First-principles data

* WFe2Ni [P4/mmm], +0.8% biaxial strain in the (001) plane: PBEsol+DMFT Sommerfeld constant 15.596 mJ/(mol K²)
* LiRuO3(100) surface [Pnma], t_film = 10.3 Å: PBEsol+DMFT Sommerfeld constant 17.625 mJ/(mol K²)
* NbCoMo4 [Cmmm]: PBEsol+DMFT Sommerfeld constant 35.292 mJ/(mol K²)
* Mo3Ir [Pm-3n], -2% [111] uniaxial strain: PBEsol+DMFT Sommerfeld constant 12.080 mJ/(mol K²)
* Ta2Pd2GeSi [Pmc21]: PBEsol+DMFT Sommerfeld constant 7.740 mJ/(mol K²)
* Sc3HfZr2Ni6 [C2/m], +2% (001) biaxial strain: PBEsol+DMFT Sommerfeld constant 28.69 mJ/(mol K²)
* FeIr4 [I4/m]: PBEsol+DMFT (remark: not the ground state) Sommerfeld constant 32.395 mJ/(mol K²)
* Ru3IrNi2 [P3m1]: PBEsol+DMFT Sommerfeld constant 24.906 mJ/(mol K²)
* Sc3Ir2Co [Cmmm], (010) surface, 20.1 Å film: PBEsol+DMFT Sommerfeld constant 15.558 mJ/(mol K²)
* Cu4CoAl5 [P4/mmm], on the lattice of Ir4CoAl5: PBEsol+DMFT Sommerfeld constant 10.69 mJ/(mol K²)
* Hf2VS2Se4 [P-3m1], -1.6% [0001] uniaxial strain: PBEsol+DMFT Sommerfeld constant 31.707 mJ/(mol K²)
* FeS [P4/nmm], -2% [100] uniaxial strain: PBEsol+DMFT Sommerfeld constant 3.140 mJ/(mol K²) [observed: FeS (P4/nmm): Sommerfeld coefficient = 3.8 mJ/(mol K²) (from 0.4 to 15 K, from the heat capacity, on crystals)]
* CoTi2S4 [C2/m]: PBEsol+DMFT Sommerfeld constant 25.781 mJ/(mol K²)
* ordered Zr0.5Ti0.5N [C2/m]: PBEsol+DMFT Sommerfeld constant 2.054 mJ/(mol K²)
* Ta2CrMn2Co [C2/m]: PBEsol+DMFT Sommerfeld constant 23.412 mJ/(mol K²)
* Ti3In2 [R-3m]: PBEsol+DMFT Sommerfeld constant 24.965 mJ/(mol K²)
* Er2CuO4 [I4/mmm]: PBEsol+DMFT Sommerfeld constant 3.794 mJ/(mol K²)
* MoAgZn2 [P4/mmm]: PBEsol+DMFT Sommerfeld constant 3.184 mJ/(mol K²)
* TiV3C2N2 [P-6m2]: PBEsol+DMFT Sommerfeld constant 33.704 mJ/(mol K²)
* Ni3Co4Ag [Cm]: PBEsol+DMFT Sommerfeld constant 135.04 mJ/(mol K²)
* ReTiSe4 [Cmmm]: PBEsol+DMFT Sommerfeld constant 14.160 mJ/(mol K²)
* HfPd2In [P4/mmm]: PBEsol+DMFT Sommerfeld constant 5.048 mJ/(mol K²)
* MoZn4Cd2 [I4/mmm]: PBEsol+DMFT Sommerfeld constant 13.090 mJ/(mol K²)
* MgTaRh2 [P4/mmm]: PBEsol+DMFT Sommerfeld constant 7.640 mJ/(mol K²)
* Rh2NiAl3 [P4/mmm]: PBEsol+DMFT Sommerfeld constant 7.194 mJ/(mol K²)
* TmNi2P2(100) surface [I4/mmm], t_film = 3.8 Å: PBEsol+DMFT Sommerfeld constant 6.095 mJ/(mol K²)
* Ti4AgAl3 [I4/mmm], in the unit cell of Sc4AgAl3: PBEsol+DMFT Sommerfeld constant 38.928 mJ/(mol K²)
* Ru2Co3(100) surface [C2/m], t_film = 7.2 Å: PBEsol+DMFT Sommerfeld constant 58.65 mJ/(mol K²)
* Co4PtNi [P6/mmm]: PBEsol+DMFT Sommerfeld constant 161.52 mJ/(mol K²)
* C40 VSi2: PBEsol+DMFT Sommerfeld constant 6.924 mJ/(mol K²) [observed: Sommerfeld coefficient = 6.06 mJ/(mol K²) (low-temperature specific heat)]
* Ta2WMn [P4/mmm]: PBEsol+DMFT Sommerfeld constant 5.876 mJ/(mol K²)
* Co2Pt2Cu3 [C2/m]: PBEsol+DMFT Sommerfeld constant 206.64 mJ/(mol K²)